We ran r2SCAN on Mo1 Ru4 V5 [P4/mmm, #123] and found that its site moments (Mo) is -0.17 μB.

We ran r2SCAN on Ba3Au2Sn7 [Cmmm] and found that its states at Fermi level with spin-orbit coupling is 0.42 per eV per atom.

We ran HSE06 on the (001) surface of Ge1 Mg1 N2 [P2$_1$/c, #14] (film thickness 8.3 Å) and found that its surface energy is 2.03 J/m².

When O6 Rh1 Sr2 Zr1 [C2/m, #12] is calculated with HSE06, the calculated least direct gap is 1.47 eV.

When Ta2NbRu6Pt3 [C2/m] is calculated with PBEsol, the lowest optical phonon at the zone centre (negative if imaginary) is 96.65 cm⁻¹.

We ran r2SCAN on Ag1 Ba4 Mg3 [P4/mmm, #123] and found that its bulk modulus is 18 GPa.

We ran r2SCAN+rVV10 on ScSi (010) (Cmcm) grown on CaF$_2$ (110) (Fm-3m) and found that its shortest distance across is 2.21 Å and its interface dipole is 1.80 eV.

When Cl1 Cs1 I2 Li2 [Cmcm, #63] is calculated with r2SCAN+rVV10, the mean Bader charge (Cs) is 0.84 e, the mean Bader charge (Li) is 0.89 e, the mean Bader charge (I) is -0.85 e and the mean Bader charge (Cl) is -0.93 e.

We ran r2SCAN+rVV10 on K3 Pu3 S8 Sn1 [R-3m, #166] and found that its states at Fermi level with spin-orbit coupling is 0.50 per eV per atom.

When Sr4RhAg [C2/c] is calculated with r2SCAN, the resistivity times mean free path along worst axis is 49.5 ×10⁻¹⁶ Ω m².

When B2 Ca1 Eu2 O6 [C2/m, #12] is calculated with r2SCAN, the field gradient Vzz (Ca) is -2.72 ×10²¹ V/m², the field gradient's asymmetry (Ca) is 0.46, the quadrupole coupling size (Ca) is 2.68 MHz, the highest NQR line (Ca) is 0.561 MHz, the field gradient Vzz (Eu) is 7.84 ×10²¹ V/m² and the field gradient's asymmetry (Eu) is 0.13.

We ran rVV10 on 1T-NbTe2 [P-3m1] (-0.5% uniaxial strain along [1-100]) and found that its volume is 27.9 Å³ per atom. In experiments on unstrained NbTe2 (C2/m), the volume is 26.20 Å³/atom (diffraction).

When hole-type charge carriers in O6 Sr2 Ta1 Y1 [I4/m, #87] is calculated with HSE06 with spin–orbit coupling, the highest power factor over relaxation time (300 K) is 46 ×10¹⁰ W/(m K² s), the highest power factor over relaxation time (600 K) is 55 ×10¹⁰ W/(m K² s) and the highest power factor over relaxation time (900 K) is 62 ×10¹⁰ W/(m K² s).

When the (11-20) surface of Sb4 Ti3 Zr1 [R3, #146] (terminated by Sb over TiSb) is calculated with r2SCAN, the work function is 4.66 eV.

We ran r2SCAN on Ni2 Te1 Th2 [C2/m, #12] and found that its formation energy is -0.81 eV per atom.

We ran r2SCAN+rVV10 on claudetite (As$_2$O$_3$) [P2$_1$/c, #14] and found that its energy above hull is 102 meV/atom, its cohesive energy is 4.13 eV/atom and its density is 4.33 g/cm³. In experiments on it, the cohesive energy is 4.1007 eV per atom (claudetite, 0 K) and the density is 4020 kg/m³ (monoclinic (claudetite II)).

When Ca1 Mn2 P2 [P-3m1, #164] is calculated with r2SCAN, the elastic constant (C11) is 123 GPa, the elastic constant (C12) is 39.1 GPa, the elastic constant (C13) is 32.1 GPa, the elastic constant (C33) is 128 GPa, the elastic constant (C44) is 51.3 GPa and the elastic constant (C14) is 5.8 GPa.

We ran HSE06 with spin–orbit coupling on holes in AuRhS2 [R-3m] and found that its Seebeck coefficient at 300 K (doping 1e+18 per cm³) is 606 μV/K, its Seebeck coefficient at 300 K (doping 1e+19 per cm³) is 409 μV/K, its Seebeck coefficient at 300 K (doping 1e+20 per cm³) is 218 μV/K and its Seebeck coefficient at 300 K (doping 1e+21 per cm³) is 62 μV/K.

We ran r2SCAN on ErS2 [P21/c] and found that its mean Bader charge (Er) is 1.97 e and its mean Bader charge (S) is -0.99 e.

We ran PBEsol on the (010) surface of O3 Sn1 Zn1 [Pnc2, #30] (film thickness 7.8 Å) and found that its surface electron affinity is 4.88 eV.

We ran r2SCAN on xenotime TbPO$_4$ and found that its mean Bader charge (Tb) is 2.31 e, its mean Bader charge (P) is 3.88 e and its mean Bader charge (O) is -1.55 e.

We ran r2SCAN+U on Ac1 Al2 Cr1 O6 [C2/c, #15] and found that its mean spins with what they induce (Cr) is 3 μB.

We ran HSE06 on the (100) surface of Au2In [Cmc21] (6.6 Å film) (remark: doubtful: the cells may differ in a second way, such as a distortion that only some of them made, so their differences needn't come from the stated change) and found that its density of states within about 0.2 eV of the Fermi level is 0.318 states/eV per atom.

We ran r2SCAN on V$_\text{O}^{0}$ in LiZn(CO$_3$)(OH) [Pmn2$_1$, #31] (2a site (0, 0.53, 0.94), O-rich conditions) and found that its unrelaxed formation energy is 5.97 eV and its change of net moment is 0.0 μB.

We ran GW (G0W0@r2SCAN) on a neutral Se-on-Te antisite (site 1 of 3) in Pb4SeTe3 [Pm] (32-atom cell) and found that its calculated widest gap near the Fermi level is 0.581 eV and its calculated gap between filled and empty levels is 0.581 eV.

We ran r2SCAN on Co1 Hf3 N1 [Cmcm, #63] and found that its states at the Fermi level per eV per atom of its element (Hf 5d) is 0.38, its states at the Fermi level per eV per atom of its element (Co 3d) is 0.38 and its states at the Fermi level per eV per atom of its element (N 2p) is 0.034.

When Fr1 Lu1 Mo2 O8 [P-3m1, #164] is calculated with r2SCAN+U, the vibrational free energy (50 K) is 62 meV/atom, the vibrational free energy (100 K) is 58 meV/atom, the vibrational free energy (200 K) is 41 meV/atom, the vibrational free energy (298 K) is 15 meV/atom, the vibrational free energy (600 K) is -99 meV/atom and the vibrational free energy (1000 K) is -304 meV/atom.

When Sr2MgZn7 [P-4m2] is calculated with r2SCAN, the resistivity rise at 300 K is 0.35 % per K, the resistivity at 77 K is 4.3 μΩ cm, the resistivity of 8nm wire along best of three axes at 300 K is 27 μΩ cm, the current weighted mean free path at 300 K is 5.8 nm, the Drude lifetime at 300 K is 6.9 fs and the electronic thermal conductivity by Wiedemann Franz at 300 K is 35 W/(m K).

When B1 Ca1 Mg1 Ni3 [P6/mmm, #191] is calculated with r2SCAN, the mean Bader basin volume (Ca) is 13.4 Å³, the mean Bader basin volume (Mg) is 6.5 Å³, the mean Bader basin volume (Ni) is 18.2 Å³ and the mean Bader basin volume (B) is 8.1 Å³.

We ran r2SCAN with spin–orbit coupling on Ac1 Mg3 P3 [R-3, #148] and found that its valence split off energy is 0.11 eV, its valence spin splitting is 0.00 meV, its valence spin splitting coefficient α is 0.00 eV Å, its conduction spin splitting is 0.00 meV and its conduction spin splitting coefficient α is 0.00 eV Å.

We ran r2SCAN on Al4 In1 S7 [Pmn2$_1$, #31] (T = 300 K) and found that its median free path (heat carriers) is 89 nm, its median speed (heat carriers) is 2.1 km/s and its median lifetime (heat carriers) is 37 ps.

We ran AM05 on Rh$_\text{Co}$ in B2 Co1 Nb1 [Pnma, #62] (substitution level 1/8) and found that its density of states within about 0.4 eV of the Fermi level is 0.541 states/eV per atom.